Calculated properties

Task: estimate the r2SCAN+rVV10 result for the Rb-Eu-Mg-Bi compound Rb2EuMgBi2 (P-4m2, #115).
Answer: DOS-weighted average of E − E_VBM over occupied Bi 6s states -10.50 eV, number of electrons in occupied 6p states per Bi atom 4.3 and DOS-weighted average of E − E_VBM over occupied Bi 6p states -1.88 eV

Task: estimate the r²SCAN result for Mg3HgO4 (Pmn21) (at 600 K).
Answer: lattice thermal conductivity along the a axis within a single 100 nm grain 3.7 W/(m K), lattice thermal conductivity along the b axis within a single 100 nm grain 2.8 W/(m K) and lattice thermal conductivity along the c axis within a single 100 nm grain 4.6 W/(m K)

Task: estimate the HSE result for NaRa4B3N6 (Im-3m, #229).
Answer: Heyd–Scuseria–Ernzerhof (HSE06) bulk modulus B 62 GPa, G_HSE06 28 GPa and Young's modulus E from the HSE06 hybrid functional 74 GPa

Q: What does r²SCAN give for ZrNi5 (Cmmm)?
A: The formation energy per atom is -0.21 eV atom⁻¹.
Experimentally, ZrNi5 (F-43m) has a formation enthalpy of -210 kJ/mol.